Calculations on Cr2MnAs2 in P4/nmm with r²SCAN+rVV10 (remark: the magnetic order is undecided) yield a highest magnetic moment on any atom of 3.88 Bohr magnetons, a volume magnetization μ0M of 0.00 T, an abs((N_↑ − N_↓)/(N_↑ + N_↓)) at EF of 0.00 % and a ferromagnetic stabilization energy relative to the lowest competing magnetic order of -136.4 meV per magnetic atom.
With DFT (r2SCAN), we obtain for cubic ScTc in Pm-3m (remark: the magnetic order is undecided) a highest magnetic moment on any atom of 0.26 Bohr magnetons, a volume magnetization μ0M of 0.00 T, an abs((N_↑ − N_↓)/(N_↑ + N_↓)) at EF of 0.00 % and a ferromagnetic stabilization energy relative to the lowest competing magnetic order of -4 meV per magnetic atom.
With DFT (r2SCAN), we obtain for cubic Mn3ReN4 in P-43m (remark: the magnetic order is undecided) a highest magnetic moment on any atom of 3.52 Bohr magnetons, a volume magnetization μ0M of 0.00 T and an abs((N_↑ − N_↓)/(N_↑ + N_↓)) at EF of 0.00 %.
Calculations on rhombohedral V7Mn8Si in R-3m with DFT (r2SCAN) yield a highest magnetic moment on any atom of 2.89 Bohr magnetons, a volume magnetization μ0M of 0.30 T and an abs((N_↑ − N_↓)/(N_↑ + N_↓)) at EF of 16 %.
With hybrid DFT (HSE06), we obtain for cubic La2Re3O9 in I23 a highest magnetic moment on any atom of 0.83 Bohr magnetons and a volume magnetization μ0M of 0.00 T.
Calculations on triclinic GdMg3(BF4)8 in P-1 with r²SCAN+rVV10 (remark: the magnetic order is undecided) yield a highest magnetic moment on any atom of 7.08 Bohr magnetons, a volume magnetization μ0M of 0.19 T and a ferromagnetic stabilization energy relative to the lowest competing magnetic order of 0.0 meV per magnetic atom.
With DFT (r2SCAN), we obtain for Na7CaTi8Te16 in P-3m1 (remark: the magnetic order is undecided) a highest magnetic moment on any atom of 1.06 Bohr magnetons, a volume magnetization μ0M of 0.12 T, an abs((N_↑ − N_↓)/(N_↑ + N_↓)) at EF of 100 % and a ferromagnetic stabilization energy relative to the lowest competing magnetic order of 2 meV per magnetic atom.
With r²SCAN+U, we obtain for Ca16Cr15WO48 in P-1 a highest magnetic moment on any atom of 2.13 Bohr magnetons, a volume magnetization μ0M of 0.16 T and a ferromagnetic stabilization energy relative to the lowest competing magnetic order of -12 meV per magnetic atom.
With r²SCAN+U, we obtain for monoclinic NiP2O6 in C2/c a highest magnetic moment on any atom of 1.75 Bohr magnetons, a volume magnetization μ0M of 0.00 T and a ferromagnetic stabilization energy relative to the lowest competing magnetic order of -1 meV per magnetic atom.
Calculations on cubic BaCoO3 in Pm-3m with DFT (r2SCAN) yield a highest magnetic moment on any atom of 2.39 Bohr magnetons, a volume magnetization μ0M of 0.63 T, an abs((N_↑ − N_↓)/(N_↑ + N_↓)) at EF of 56 % and a ferromagnetic stabilization energy relative to the lowest competing magnetic order of 24 meV per magnetic atom. As measured, BaCoO3 (P63/mmc) has an ordered moment of 0.53 μB (for Co, by neutron diffraction, on a powder).
With DFT (r2SCAN), we obtain for FeGa4Al in I4/mcm a highest magnetic moment on any atom of 1.74 Bohr magnetons, a volume magnetization μ0M of 0.21 T, an abs((N_↑ − N_↓)/(N_↑ + N_↓)) at EF of 34 % and a ferromagnetic stabilization energy relative to the lowest competing magnetic order of 48 meV per magnetic atom.
Calculations on NiPtO3 in P21/c with DFT (r2SCAN) yield a highest magnetic moment on any atom of 1.58 Bohr magnetons, a volume magnetization μ0M of 0.00 T and a ferromagnetic stabilization energy relative to the lowest competing magnetic order of -2 meV per magnetic atom.